trigonal CaRhO6Br in No. 149 (on the lattice of SrRhO6Br) was studied in revM11, where its theoretical direct gap E_g,dir equals 7.521 eV.

Within GGA-PBEsol, monoclinic Cu2ZnSiO4 in No. 12 is found to have a theoretical direct gap E_g,dir of 1.589 eV.

Within HSE, Ba4BiI5 in Immm (+1.12% shear strain between [010] and [001]) is found to have a theoretical direct gap E_g,dir of 1.879 eV.

Within DD-r2SCANH, tellurite (TeO2) (at 2 GPa) is found to have a theoretical direct gap E_g,dir of 3.833 eV. Experiment gives TeO2 (Pbca) at ambient pressure an optical gap of 3.7 eV (optical absorption).

Within evGW@r2SCAN, monoclinic BaSi4O9 in No. 5 (on the lattice of PbSi4O9) is found to have a theoretical direct gap E_g,dir of 8.074 eV.

Ga4AlP3Sb2 in Cm was studied in HSE, where its theoretical direct gap E_g,dir equals 1.306 eV.

An atomically thin sheet of orthorhombic BSe in No. 42 (1 layer) was studied in evGW0@r2SCAN, where its theoretical direct gap E_g,dir equals 5.451 eV.

Within MS2, hexagonal KGeP in No. 186 is found to have a theoretical direct gap E_g,dir of 1.494 eV.

tetragonal La2GeMoO8 in No. 82 was studied in HSE, where its theoretical direct gap E_g,dir equals 4.209 eV.

tetragonal LiGaS2 in No. 122 was studied in DFT-LDA, where its theoretical direct gap E_g,dir equals 2.955 eV. When LiGaS2 (Pna21) is measured, the band gap is 3.93 eV (300 K, optical absorption).

tetragonal Cs2ScI5 in No. 123 (-1.5% uniaxial strain along [001]) was studied in r²SCAN, where its theoretical direct gap E_g,dir equals 2.295 eV.

Within HSE, trigonal ordered Mg0.25Cd0.75S0.75Se0.25 in No. 156 (+2.4% biaxial strain in the (0001) plane) is found to have a theoretical direct gap E_g,dir of 2.105 eV.

Within HSE, rhombohedral Ca4As2HBr in No. 166 (on the lattice of Sr4As2HBr) is found to have a theoretical direct gap E_g,dir of 2.542 eV.

MgZn2SeTe2 in Imm2 was studied in HSE, where its theoretical direct gap E_g,dir equals 2.524 eV.

TiSiC2 in R3m was studied in HSEsol, where its theoretical direct gap E_g,dir equals 2.207 eV.

Within HISS, tetragonal Na2ScGaS4 in No. 82 is found to have a theoretical direct gap E_g,dir of 4.499 eV.

CaSiTeO6 in P312 was studied in TPSS, where its theoretical direct gap E_g,dir equals 3.769 eV.

orthorhombic ordered YSc0.5Al0.5N2 in No. 47 was studied in vdW-DF-C09, where its theoretical direct gap E_g,dir equals 0.324 eV.

hexagonal Ba2SrCl6 in No. 189 (on the lattice of Ba2SrBr6) was studied in HSE, where its theoretical direct gap E_g,dir equals 5.651 eV.

Within HSE, AgBiSF2 in Cmcm is found to have a theoretical direct gap E_g,dir of 3.820 eV.

tetragonal ordered Mg0.2Zn0.8S0.2Se0.8 in No. 119 (+2% uniaxial strain along [001], other dimensions held) was studied in DD-r2SCANH, where its theoretical direct gap E_g,dir equals 3.094 eV.

Within HSE06+D3, AlAsGeSe in P3m1 is found to have a theoretical direct gap E_g,dir of 1.801 eV.

rhombohedral BAl6Sb6As in No. 160 was studied in B3LYP, where its theoretical direct gap E_g,dir equals 0.731 eV.

Within HSE, 36H-SiC in No. 156 is found to have a theoretical direct gap E_g,dir of 3.937 eV. In experiments on SiC (cubic, F-43m), the smallest direct gap is 6.0 eV (300 K).